First-principles data

Compound & Symmetry & Case & experiment & Functional & Mean atomic volume [Å³ per atom] \\
\hline
Ni₃RhGa₄ & R3, no. 146 & - & - & r2SCAN & 13 \\
C₁₄H₁₄Cl₂N₂OZn & P1̄, no. 2 & - & volume 11.29 Å³/atom (293 K, diffraction) & r2SCAN+rVV10 & 10 \\
C₆H₇BrN₂O₂ & Fdd2, no. 43 & - & volume 11.06 Å³/atom (293 K, diffraction) & r2SCAN+rVV10 & 10 \\
Mg₂YAg & F4̄3m, no. 216 & - & - & rev-vdW-DF2 & 22 \\
TiVC2 & R-3m & - & - & r2SCAN & 9 \\
Sc₄RuCo & I422, no. 97 & under 4 GPa pressure & - & TM & 18 \\
LaScPt2Zn & I-4m2 & -3% biaxial strain in the (001) plane & - & rMS-RPBEl & 20 \\
Rb3O4F & I4/mmm & - & - & PBEsol & 20 \\
InSn₄Te & R3̄m, no. 166 & - & - & r2SCAN & 36 \\
PtAuAl2 & P4mm & - & - & r2SCAN & 16 \\
Ba3InTi2O9 & P-3m1 & - & - & r2SCAN & 14 \\
Ti₆VRh₅ & Immm, no. 71 & - & - & r2SCAN & 15 \\